Computed values

Compound & Symmetry & Case & Functional & Remark & Result & experiment \\
\hline
orthorhombic Hf$_2$N$_2$Se & Immm & - & DFT-PBEsol & without LO-TO splitting & highest zone-center phonon frequency 672 cm-1 & - \\
rhombohedral Ba$_2$BiLuO$_6$ & R$\bar{3}$ & - & hybrid DFT (HSE06) & - & calculated least direct gap 3.52 eV & - \\
orthorhombic GeLa$_2$Si$_3$ & Imm2 & - & DFT (r2SCAN) & - & colour CIELAB (L*) 78; colour CIELAB (a*) 1; colour CIELAB (b*) 6; colour CIELAB (C*) 6 & - \\
orthorhombic Cu$_2$GeS$_2$Se$_2$Zn & Pmn2$_1$ & - & DFT (r2SCAN) & - & vibrational free energy (50 K) 33 meV/atom; vibrational free energy (100 K) 29 meV/atom; vibrational free energy (200 K) 10 meV/atom; vibrational free energy (298 K) -19 meV/atom; vibrational free energy (600 K) -152 meV/atom; vibrational free energy (1000 K) -387 meV/atom & - \\
orthorhombic LaCm$_3$O$_4$Br$_4$ & Amm2 & - & r2SCAN+rVV10 & - & electrons per atom (filled shells, La 5d) 1.2; band centre from the valence band top (filled shells, La 5d) -2.76 eV; electrons per atom (filled shells, La 4f) 0.2; band centre from the valence band top (filled shells, La 4f) -1.78 eV; electrons per atom (filled shells, Cm 6d) 1.2; band centre from the valence band top (filled shells, Cm 6d) -2.76 eV & - \\
trigonal Au$_2$MgScZn$_2$ & P$\bar{3}$m1 & - & DFT (r2SCAN) & - & resistivity times mean free path along worst axis 11.6 ×10⁻¹⁶ Ω m² & - \\
hexagonal Ba$_4$Cl$_6$O & P6$_3$mc & - & r2SCAN+rVV10 & - & volume 29 Å³/atom & volume 29.31 Å³/atom (diffraction) \\
MgScTa2N4 & P2/m & - & DFT (r2SCAN) & - & plasma frequency 5.71 eV; rms Fermi velocity 6.49 ×10⁵ m/s; resistivity times mean free path 10.5 ×10⁻¹⁶ Ω m²; lowest plasma frequency 3.99 eV; highest plasma frequency 6.54 eV; resistivity times mean free path along best axis 8.25 ×10⁻¹⁶ Ω m² & - \\
rhombohedral K$_3$SeTaTe$_3$ & R3m & uniaxial strain ε = +0.8% along [1$\bar{1}$00] & MACE-MPA-0 (machine-learned potential) & - & lowest optical phonon at the zone centre (negative if imaginary) 44.15 cm⁻¹ & - \\
AlB2N3 & P3m1 & - & DFT-PBEsol & without LO-TO splitting & highest zone-center phonon frequency 1160 cm-1 & - \\
α-La$_2$S$_3$ & - & - & DFT (r2SCAN) & - & net magnetic moment 0.0 μB/atom & - \\
hexagonal Mg$_2$O$_5$Sc$_2$ & P6$_3$/mmc & uniaxially strained by -4.5% along [1$\bar{1}$00], zero transverse strain & MN15-L & - & calculated band gap 3.7 eV & - \\
MoNi4 & I4/m & - & DFT (r2SCAN) & - & volume 11 Å³/atom & volume 11.66 Å³/atom (diffraction) \\
amorphous Hf$_{16.67}$Si$_{16.67}$O$_{66.67}$ & - & interstitial H (H$_{i}$), averaged over sites & hybrid DFT (HSE06) & this method missed its lab check; a learned potential made the glass; only 5 of 12 sites gave a value & vertical level above valence band (charge 0 to +1) 3.13 eV; vertical level below conduction band (charge 0 to +1) 2.84 eV & - \\
tetragonal N$_2$SrTi & P4/nmm & - & SevenNet-0 (machine-learned potential) & - & volume 15 Å³/atom & - \\
defect chalcopyrite Ga$_2$Te$_4$Zn & - & - & r2SCAN+rVV10 & - & bulk modulus 37 GPa & Ga2Te4Zn (alloy, I-42m): bulk modulus 39.8 GPa (295 K, diamond-anvil X-ray diffraction to 12.1 GPa) \\
Ti2VAlC2 & P63mc & - & DFT (r2SCAN) & - & formation energy -0.8 eV/atom & - \\
orthorhombic C$_2$NiSr & Amm2 & - & HSE06+SOC & - & undoped Seebeck coefficient (a, 300 K) -608 μV/K; undoped Seebeck coefficient (a, 600 K) -417 μV/K; undoped Seebeck coefficient (a, 900 K) -353 μV/K; undoped Seebeck coefficient (b, 300 K) 202 μV/K; undoped Seebeck coefficient (b, 600 K) 93 μV/K; undoped Seebeck coefficient (b, 900 K) 55 μV/K & - \\
tetragonal FeLaSi$_3$ & I4mm & - & DFT (r2SCAN) & - & lattice constant a 4.166 Å; lattice constant c 9.766 Å; density 5.465 g/cm³; mean distance to the nearest neighbour 2.421 Å & - \\
triclinic BaCa$_3$N$_{12}$O$_6$Si$_{10}$ & P1 & - & DFT (r2SCAN) & - & nearest neighbours (Si–O) 1.61 Å; nearest neighbours (Si–N) 1.65 Å; nearest neighbours (Ca–O) 2.20 Å; nearest neighbours (Ba–N) 2.75 Å & - \\
tetragonal NiPd$_3$(0 0 1) surface & P4/mmm & Pd termination above Pd and Ni & DFT (r2SCAN) & - & work function 5.1 eV & - \\
triclinic AgBr$_8$H$_2$Pu & P$\bar{1}$ & - & r2SCAN+rVV10 & - & field gradient Vzz (Ag) -10.2 ×10²¹ V/m²; field gradient's asymmetry (Ag) 0.19; field gradient Vzz (H) 1.63 ×10²¹ V/m²; field gradient's asymmetry (H) 0.03; quadrupole coupling size (H) 0.113 MHz; highest NQR line (H) 0.086 MHz & - \\
BaFe12O19 & P63/mmc & - & r2SCAN+D4 & the highest polar mode's & TO phonon at Γ 664 cm⁻¹ & - \\
Hf3Zr2Sn & Cmmm & - & DFT (r2SCAN) & - & unscreened plasma energy of free electrons 2.91 eV; least unscreened plasma energy over polarisations 2.38 eV; lowest plasmon 16.84 eV; plasmonic quality −ε1/ε2 at 633 nm 0.05; sunlight absorbed by an opaque piece 41 %; daylight through a 10 nm film 26 % & - \\